Simulation summary

DFT-r2SCAN run on Ca6Ga2O (space group P21/c), (001) surface, ending in Ca over 2 Ga finished: workfunction = 2.7 eV
vdW-DF-C09 run on KNbO3 (space group Pm-3m), +1% uniaxial strain along [001] finished: average volume per atom = 13 Å^3/atom; vs experimental value: unstrained KNbO3 (P4mm): volume 12.98 Å³/atom (diffraction)